With HSE06+BSE, we obtain for ZrHfSi2O8 [I-4, tetragonal] a binding energy of the lowest direct exciton of 0.909 eV, an energy of the lowest bright exciton of 5.381 eV and a refractive index at 589 nm with excitons of 2.088. With vdW-DF2, we obtain for Ga2ZnZr [P4/mmm, tetragonal] a lowest optical phonon at the zone centre (negative if imaginary) of 105.8 cm⁻¹. With GW (G₀W₀@r2SCAN), we obtain for beta-BeO a computed least direct gap of 10.78 eV, a quasiparticle weight at valence top of 0.83 and a quasiparticle weight at conduction bottom of 0.87. Measurements on BeO (wurtzite, P63mc) find a band gap of 10.6 eV. Calculations on Cu vacancy in CuBS2 [I-42d] (in the growth that favours it most) with r2SCAN with HSE06 band edges yield a formation energy with Fermi level in mid gap of -0.47 eV. Calculations on Sc3Zr13 [Amm2] with r²SCAN yield a mean Bader basin volume (Sc) of 14.3 Å³ and a mean Bader basin volume (Zr) of 25.7 Å³. Calculations on CrMnLiO4 [P4_122, tetragonal] with r2SCAN+U yield a largest atomic moment of 2.65 μB, a magnetisation of 0.00 T and a lead of parallel spins over the best other order of -7 meV per magnetic atom. With r²SCAN, we obtain for FePb4Sb6S14 [P2_1/c, monoclinic] a computed band gap of 0.63 eV. Calculations on the (110) facet of Ga3PdSc4 [P4/mmm, tetragonal] (thickness t = 7.0 Å) with HSE12 (remark: doubtful: it includes the strain energy of another functional's geometry) yield a surface energy of 1.33 J/m2.